Computed values

formula; symmetry; method; remark; result; measured
rock-salt NaF; -; PET-OMAD-S (machine-learned potential); without LO-TO splitting; top optical phonon 236 cm-1; highest zone-centre phonon 250.5 cm⁻¹
Ta2KRbO6; Cm, no. 8; DFT (r2SCAN); -; electronic permittivity by r2SCAN 4.85; -